Within DFT-r2SCAN, BaTa5O8 (P4/m) is found to have a bulk modulus of 199 GPa.

In experiments on Li (Im-3m), the bulk modulus is 11.6 GPa (isothermal). face-centered cubic Li was studied in WC, where its bulk modulus equals 13 GPa.

Li3SSbSe3 (R3m, No. 160) was studied in DFT-PBEsol, where its bulk modulus equals 8 GPa.

Hg2Th (P6_3/mmc, No. 194) was studied in DFT-r2SCAN, where its bulk modulus equals 88 GPa.

Zr7N8 (Fm-3m) was studied in DFT-PBEsol, where its bulk modulus equals 239 GPa.

CCoCuLa2 (P4/mmm, No. 123) was studied in DFT-r2SCAN, where its bulk modulus equals 85 GPa.

CrEuHO5 (P2_1/c, No. 14) was studied in DFT-r2SCAN, where its bulk modulus equals 53 GPa.

AgBaO8S2 (C2/m, No. 12) was studied in DFT-r2SCAN, where its bulk modulus equals 44 GPa.

GeK2MgO4 (Pca2_1, No. 29) was studied in DFT-r2SCAN, where its bulk modulus equals 59 GPa.

Within r²SCAN+rVV10, Hf2Sb3Te (Pnnm, No. 58) is found to have a bulk modulus of 89 GPa.

AlAs2K2Li (P-4m2, No. 115) was studied in r²SCAN+rVV10, where its bulk modulus equals 33 GPa.

AsIrSb (P2_1/c, No. 14) was studied in DFT-r2SCAN, where its bulk modulus equals 151 GPa.

Within DFT-r2SCAN, OSiTi3 (Cmcm, No. 63) is found to have a bulk modulus of 182 GPa.

Within DFT-HSE06, AlAsGa2N2 (P3m1, No. 156) is found to have a bulk modulus of 126 GPa.

CaTi3Bi4 (Fmmm) was studied in DFT-r2SCAN, where its bulk modulus equals 61 GPa.

In the lab, Na2S (Fm-3m) shows a bulk modulus of 49.4 GPa (antifluorite, isothermal, literature value used as model input). antifluorite Na2S (Fm-3m) was studied in SCAN, where its bulk modulus equals 33 GPa.

As measured, GeNi2O4 (Fd-3m) has a bulk modulus of 203 GPa. spinel GeNi2O4 was studied in r²SCAN+U, where its bulk modulus equals 208 GPa.

Within DFT-r2SCAN, Ba2Cd6Ge3 (P-62m) is found to have a bulk modulus of 49 GPa.

ScNbPd6 (P4/mmm) was studied in DFT-r2SCAN, where its bulk modulus equals 186 GPa.

PtS2Te2Zr (P3m1, No. 156) was studied in r²SCAN+rVV10, where its bulk modulus equals 32 GPa.

Within r²SCAN+rVV10, Pb9As4S15 (R3m) is found to have a bulk modulus of 35 GPa.

Within PET-OMAD-S (machine-learned potential), Zr4Pt4SiGe3 (Pm) is found to have a bulk modulus of 168 GPa.

Experimentally, CdTe (F-43m) at ambient pressure has a bulk modulus of 43.7 GPa. Within PET-OMAD-S (machine-learned potential), cubic CdTe (under an applied pressure of 1 GPa) is found to have a bulk modulus of 43 GPa.

FeAlO4 (P21/c) was studied in DFT-r2SCAN, where its bulk modulus equals 224 GPa.

Ag2F6Hf (P2_1/c, No. 14) was studied in DFT-r2SCAN, where its bulk modulus equals 18 GPa.

In experiments on NiS (P63/mmc), the bulk modulus is 156 GPa (NiAs type, isothermal, powder XRD). Within r²SCAN+D3, alpha-NiS (remark: D3 may have made this false) is found to have a bulk modulus of 118 GPa.

Within DFT-r2SCAN, SrFeZr2N4 (Cmcm) is found to have a bulk modulus of 172 GPa.

Within DFT (LDA), SnS3 (P4/nmm) is found to have a bulk modulus of 65 GPa.

CdO4Se (Pmn2_1, No. 31) was studied in r²SCAN+rVV10, where its bulk modulus equals 64 GPa.

Within DFT-r2SCAN, Co2InSbTa2 (I-42d, No. 122) is found to have a bulk modulus of 177 GPa.

As measured, AsGa (phase not stated) has a bulk modulus of 75.5 GPa (298 K, cubic, from single-crystal elastic constants). Within DFT-PBEsol, wurtzite AsGa is found to have a bulk modulus of 69 GPa.

Within DFT-r2SCAN, LaMn2SiC (Cmcm) is found to have a bulk modulus of 94 GPa.